According to r2SCAN+rVV10, Na₃Pa₂NpSe₆ (C2/m) has a formation energy of -1.57 eV/atom.
According to r²SCAN, Bi2O3(SeO4) (P1) has a formation energy of -0.79 eV/atom.
At the r²SCAN level, Ti₂Ni₃ (I4/mmm) (remark: doubtful: it includes the strain energy of another functional's geometry) shows a formation energy of -0.41 eV/atom.
According to r²SCAN, Pd5Sn (C2/m) has a formation energy of -0.35 eV/atom.
At the r²SCAN level, Pb₄Zr₃TiO₁₂ (I4mm) shows a formation energy of -2.65 eV/atom.
At the r²SCAN level, GdB3O6 (Ibam) shows a formation energy of -2.94 eV/atom.
According to OFR2, Sr₂Pd₄Si₃ (I-4m2) (remark: doubtful: it includes the strain energy of another functional's geometry) has a formation energy of -0.67 eV/atom.
At the DFT-LDA level, RbAsCl3F (P1) (remark: doubtful: it includes the strain energy of another functional's geometry) shows a formation energy of -1.58 eV/atom.
According to r²SCAN, Cu₁₇Mg₇O₂₄ (Pmm2) has a formation energy of -1.37 eV/atom.
At the vdW-DF3-opt2 level, PbSn₂As₂ (R-3m) shows a formation energy of -0.09 eV/atom.
According to r²SCAN, Er2Cu(SO4)2(TeO3)2 (P-1) has a formation energy of -2.00 eV/atom.
At the GGA-PBEsol level, Cs₃Rb₂CuSb₂ (R-3m) shows a formation energy of -0.36 eV/atom.
At the r²SCAN level, SrLa₂Ga₂ (P4/mbm) shows a formation energy of -0.48 eV/atom.
According to r²SCAN, V₁₈Si₁₈As₁₇Te (Cmm2) has a formation energy of -0.44 eV/atom.
At the r2SCAN+rVV10 level, a disordered solid solution of Cd₀.₉₃₈Ag₀.₀₆₂S (P6₃mc) shows a formation energy of -0.71 eV/atom.
At the DFT-LDA level, TiMo₃N₄ (P-3m1) shows a formation energy of -1.15 eV/atom.
At the r²SCAN level, Rb₃AgNa₂Li₂Te₄ (Fmm2) shows a formation energy of -0.99 eV/atom.
According to r²SCAN, SrHOI (P6₃mc) has a formation energy of -2.08 eV/atom.
According to r2SCAN+rVV10, Rb₂LiMnH₆ (P-3m1) has a formation energy of -0.31 eV/atom.
According to r²SCAN, PtAg2Zn5 (I4/mmm) has a formation energy of -0.21 eV/atom.
At the PET-OMat-S (machine-learned potential) level, KAlPH (P63mc) shows a formation energy of -0.52 eV/atom.
At the r²SCAN level, CuAu₆In₃ (R-3) shows a formation energy of -0.15 eV/atom.
As measured, FePd3 (Pm-3m) has a formation enthalpy of -63.99 kJ/mol (high-temperature direct synthesis calorimetry). According to r²SCAN, L12 FePd3 (Pm-3m) has a formation energy of -0.16 eV/atom.
According to BEEF-vdW, BaPdF₅ (Immm) (remark: doubtful: it includes the strain energy of another functional's geometry) has a formation energy of -2.53 eV/atom.
At the r²SCAN level, Fr₂TlPdF₆ (Fm-3m) shows a formation energy of -2.24 eV/atom.
At the GGA-PBEsol level, SmLiO₂ (R-3m) shows a formation energy of -2.62 eV/atom.
According to HSE, RuPt (I4₁/amd) (remark: doubtful: it includes the strain energy of another functional's geometry) has a formation energy of 0.04 eV/atom.
At the r²SCAN level, NaCaCdBi (F-43m) shows a formation energy of -0.54 eV/atom.
At the WC level, TaO₂ (P2₁/c) (remark: doubtful: it includes the strain energy of another functional's geometry) shows a formation energy of -2.66 eV/atom.
According to r²SCAN, C54 TiGe₂ (Fddd) has a formation energy of -0.40 eV/atom.
According to r²SCAN, Li4MgPd4Al (Cmmm) has a formation energy of -0.56 eV/atom.
At the MS0 level, H₂V₂O₅ (C2/m) (remark: doubtful: it includes the strain energy of another functional's geometry) shows a formation energy of -2.07 eV/atom.